| Element | Ionization energy (kJ/mol) |
|---|---|
| hafnium | 659 |
| strontium | 549 |
| phosphorus | 1012 |
| selenium | 941 |